{"compound": "KLuSe2", "space_group": "P-3m1", "method": "PET-OMAD-S (machine-learned potential)", "volume [A^3/atom]": 27}
{"compound": "In3HfF7", "space_group": "Cm", "method": "r²SCAN", "volume [A^3/atom]": 20}
{"compound": "Cs7Au4F", "space_group": "C2/m", "method": "r²SCAN", "volume [A^3/atom]": 46}
{"compound": "Y2Co2Te", "space_group": "P63/mmc", "method": "r²SCAN", "volume [A^3/atom]": 22}
{"compound": "Pd2SnAs", "space_group": "P21/c", "method": "r²SCAN+rVV10", "volume [A^3/atom]": 18}
{"compound": "ZrTiC", "space_group": "Imma", "method": "r²SCAN", "volume [A^3/atom]": 15}
{"compound": "MoVB4", "space_group": "Immm", "method": "PET-OMat-S (machine-learned potential)", "volume [A^3/atom]": 8}
{"compound": "CdZn2PBr3", "space_group": "Pm", "method": "r²SCAN+rVV10", "volume [A^3/atom]": 27}
{"compound": "NaAu3TiTe4", "space_group": "P-43m", "method": "PBEsol", "volume [A^3/atom]": 29}
{"compound": "Sr2Pt7AlP3", "space_group": "I-4m2", "method": "r²SCAN", "volume [A^3/atom]": 17}
{"compound": "Ta6RhNi", "space_group": "Pm-3", "method": "PBEsol", "volume [A^3/atom]": 16}
{"compound": "germanium selenide (GeSe)", "space_group": "Pm-3m", "method": "WC", "volume [A^3/atom]": 20, "experiment": "GeSe (Pnma): volume 22.91 Å³/atom (diffraction)"}
{"compound": "Rb2KAg3Bi2", "space_group": "R-3m", "method": "PBEsol", "volume [A^3/atom]": 33}
{"compound": "W2MnCr3", "space_group": "Amm2", "method": "r²SCAN+rVV10", "volume [A^3/atom]": 13}
{"compound": "FrLi2Cl3", "space_group": "Pbcn", "method": "r²SCAN+rVV10", "volume [A^3/atom]": 26}
{"compound": "CsLiPuCl5", "space_group": "C2/c", "method": "r²SCAN+U", "volume [A^3/atom]": 34}
{"compound": "Ag2CuPSe4", "space_group": "I-4", "method": "HSE06", "volume [A^3/atom]": 24}
{"compound": "Nb5C4N", "space_group": "R-3m", "method": "r²SCAN+SOC", "volume [A^3/atom]": 11}
{"compound": "ZnIn2SnSb4", "space_group": "I-4", "method": "r²SCAN+rVV10", "volume [A^3/atom]": 33}
{"compound": "Co3BeSi4", "space_group": "I-4m2", "method": "PBEsol", "volume [A^3/atom]": 12}
{"compound": "FeTi6TaO16", "space_group": "C2/m", "method": "r²SCAN+U", "volume [A^3/atom]": 11}
{"compound": "Sr2Mg3O5", "space_group": "C2/m", "method": "r²SCAN", "volume [A^3/atom]": 13}
{"compound": "Li4MgTeO6", "space_group": "C2", "method": "r²SCAN", "volume [A^3/atom]": 9}
{"compound": "CuAg7S4", "space_group": "Cm", "method": "HSE06+D3(BJ)", "volume [A^3/atom]": 18}
{"compound": "K3DyF6", "space_group": "Fm-3m", "method": "r²SCAN", "volume [A^3/atom]": 20}
{"compound": "Na3Li3HgBr8", "space_group": "R-3m", "method": "r²SCAN+rVV10", "volume [A^3/atom]": 24}
{"compound": "NaAu3ZrTe4", "space_group": "P-42m", "method": "r²SCAN+SOC", "volume [A^3/atom]": 30}
{"compound": "TaV5N3", "space_group": "Cm", "method": "PBEsol", "volume [A^3/atom]": 11}
{"compound": "antimony (Sb)", "space_group": "P63/mmc", "method": "HSE06", "remark": "doubtful: it relaxed to a cell whose proportions differ from the given one's by over 8%", "volume [A^3/atom]": 26, "experiment": "volume 25.11 Å³/atom (diffraction)"}
{"compound": "CsCeCo2Br8", "space_group": "R-3", "method": "r²SCAN+U+rVV10", "volume [A^3/atom]": 33}
{"compound": "GdCmZr2O7", "space_group": "Imma", "method": "r²SCAN", "volume [A^3/atom]": 14}
{"compound": "MgY2Rh", "space_group": "P4/mmm", "method": "HSE06", "volume [A^3/atom]": 24}